Crystal	Space group	Case	Method	Remark	Result	experiment
cubic BAs	F-43m	+0.75% biaxial strain in the (001) plane	GFN1-xTB (tight binding)	-	volume per atom 13 Å3/atom	unstrained BAs (F-43m): volume 13.63 Å³/atom (diffraction)
ordered AlTe0.5Se0.5	-	atomically thin sheet	DFT (PBEsol)	-	calculated band-gap energy 1.8 eV	-
V2ZrSnH2	Pmm2	-	PET-OMat-S (machine-learned potential)	doubtful	wavenumber of the lowest-lying optical phonon at the Brillouin zone centre (negative if imaginary) 99.65 cm-1	-
CsTlO2	I4/mcm	-	r2SCAN meta-GGA	without LO-TO splitting	highest-frequency Γ mode without LO–TO splitting 645 cm-1	-